When Y$_{5}$Pt$_{2}$Au$_{2}$ intermetallic in Cmce is calculated with r2SCAN, the electronic density of states at the Fermi level N(E$_{F}$) is 0.73 per eV per atom. We ran r²SCAN+rVV10 on Cs2C12Te3 in P2/m and found that its net spin moment is 0.00 Bohr magnetons per atom. When the magnesium rhodium zinc arsenide Mg$_{2}$Rh$_{5}$ZnAs$_{2}$ in P4/mbm is calculated with r2SCAN, the interband imaginary permittivity ε″ at 0.5 eV is 66, the interband imaginary permittivity ε″ at 0.75 eV is 50, the interband imaginary permittivity ε″ at 1 eV is 38, the interband imaginary permittivity ε″ at 1.25 eV is 26, the interband imaginary permittivity ε″ at 1.5 eV is 21 and the interband imaginary permittivity ε″ at 2 eV is 15. We ran PBEsol on wolframite-type ScNbO4 in P2/c and found that its average volume per atom is 11.5 Å³ per atom. We ran r2SCAN on AmZnPO in R-3m and found that its ħω_p is 1.09 eV, its root-mean-square Fermi velocity is 1.39 ×10⁵ m/s, its electrical resistivity times electron MFP is 66.7 ×10⁻¹⁶ Ω m², its plasma frequency along the direction where it is lowest is 0.83 eV, its largest intraband plasma frequency is 1.19 eV and its ρλ along the most favorable axis is 61.6 ×10⁻¹⁶ Ω m². We ran r2SCAN on Sc$_{5}$CoPd$_{4}$ intermetallic in P4/mmm and found that its electric field gradient V$_{zz}$ at Co is 1.07 ×10²¹ V/m², its (V$_{xx}$ − V$_{yy}$)/V$_{zz}$ at the Co site is 0.00, its magnitude of the Co quadrupole coupling constant is 10.9 MHz and its highest Co NQR frequency is 2.33 MHz. We ran r²SCAN+rVV10 on Sr3Rh2Pd2Sb4 in P-3m1 and found that its hyperbolic window width is 0.22 eV and its mean interband ε″ (800–2500 nm) is 18. We ran r2SCAN on ordered Ta$_{0.5}$Nb$_{2.5}$C$_{2}$ in C2/m and found that its bulk elastic modulus is 251 GPa. We ran r²SCAN+rVV10 on C$_{11}$H$_{16}$Cl$_{3}$N$_{3}$OV in P2$_{1}$ and found that its effective mass of holes in the b direction is 12 mₑ and its hole effective mass along the c axis is 40 mₑ. We ran r2SCAN on NbRhAs2 in Pnma and found that its unscreened Drude plasma frequency ħω_p is 3.13 eV, its minimum principal-axis bare plasma energy ħω_p,min is 2.55 eV, its lowest plasmon energy ħω_pl is 21.03 eV, its solar absorptance of an opaque sample is 48 %, its visible light transmittance of a 10 nm film is 23 % and its hyperbolic window width is 0.00 eV. When Pr at the Th position in Rb2ThF6 in P-62m, hexagonal (in the growth that favours it most) is calculated with r²SCAN with HSE06 band edges (remark: further charges may be stable), the defect formation enthalpy with the Fermi energy at midgap is -1.56 eV. When BaSrAs2 in P-62m is calculated with r²SCAN+rVV10, the rms displacement of Ba along c at 298 K is 0.101 Å, the r.m.s. amplitude of thermal vibration of Ba transverse to the c-axis at T = 298 K is 0.102 Å, the rms displacement of Sr along c at 298 K is 0.104 Å, the r.m.s. amplitude of thermal vibration of Sr transverse to the c-axis at T = 298 K is 0.101 Å, the rms displacement of As along c at 298 K is 0.099 Å and the r.m.s. amplitude of thermal vibration of As transverse to the c-axis at T = 298 K is 0.110 Å. When the rubidium erbium copper selenide RbEr$_{2}$Cu$_{3}$Se$_{5}$ in Cmcm is calculated with r²SCAN shifted to the HSE06 gap (remark: 4f levels left out), the theoretical absorption onset energy minus bandgap is 0.38 eV, the direct absorption onset at α = 10 μm⁻¹ is 2.83 eV, the coefficient of direct absorption for 589 nm light is 0.00 per μm and the ideal solar conversion efficiency of a 0.5 micron thick PV cell without phonon-assisted absorption is 11.9 %. We ran r²SCAN+rVV10 on the magnesium tin nitride MgSnN in C2/m and found that its unscreened Drude plasma frequency ħω_p is 5.00 eV, its minimum principal-axis bare plasma energy ħω_p,min is 1.75 eV, its lowest plasmon energy ħω_pl is 11.92 eV, its plasmonic quality factor −ε$_{1}$/ε$_{2}$ at 633 nm is 0.61 and its solar absorptance of an opaque sample is 42 %. We ran r2SCAN on Zr$_{3}$ZnAl$_{2}$ intermetallic in P4/mmm and found that its mean interband ε″ (800–2500 nm) is 30. When the lithium oxide Li$_{2}$O in Pnma is calculated with r2SCAN, the theoretical VBM–CBM gap is 6.75 eV. Measurements on Li2O (Fm-3m) find a band gap of 8.0 eV. We ran PBEsol on YRhAuCu in Pmmm and found that its polycrystalline P-wave velocity is 4.375 km/s, its shear sound speed (polycrystalline) is 2.235 km/s and its θ$_{D}$^el is 293.1 K. When Ni$_{7}$Pd intermetallic in P-6m2 is calculated with r2SCAN, the m(Pd) is 0.27 Bohr magnetons. When the francium platinum antimonide Fr$_{2}$PtSb$_{2}$ in Cmcm is calculated with r²SCAN+rVV10, the energy above the ground-state hull is 0.0 meV/atom, the density ρ is 7.34 g cm⁻³ and the formation enthalpy with spin-orbit coupling is -0.550 eV atom⁻¹. We ran r²SCAN+D3 on LaVI$_{5}$O$_{16}$ in P2$_{1}$/c and found that its net spin moment is 0.04 Bohr magnetons per atom. When stannite Cu2ZnSiTe4 in I-42m is calculated with PBEsol (remark: doubtful: the gap is so narrow that the bands may be inverted), the average electron effective mass is 0.18 mₑ. When C$_{10}$H$_{8}$ClN in Pca2$_{1}$ is calculated with r²SCAN+rVV10, the electric field gradient V$_{zz}$ at N is -9.20 ×10²¹ V/m², the (V$_{xx}$ − V$_{yy}$)/V$_{zz}$ at the N site is 0.15, the magnitude of the N quadrupole coupling constant is 4.55 MHz, the highest N NQR frequency is 3.58 MHz, the electric field gradient V$_{zz}$ at Cl is 35.2 ×10²¹ V/m² and the (V$_{xx}$ − V$_{yy}$)/V$_{zz}$ at the Cl site is 0.15. When Cs2TlRuF6 in Fm-3m is calculated with r2SCAN, the average volume per atom is 20.0 Å³ per atom. When Hf$_{3}$N$_{2}$O$_{3}$ in Cmcm is calculated with PBEsol, the softest optical mode frequency at q = 0 (negative if unstable) is 86.88 cm⁻¹, the lattice thermal conductivity (κ$_{xx}$ + κ$_{yy}$ + κ$_{zz}$)/3 at 300 K is 15.04 W m-1 K-1 and the isotropic average of the lattice thermal conductivity tensor at 300 K in the absence of isotopic disorder is 15.10 W m-1 K-1.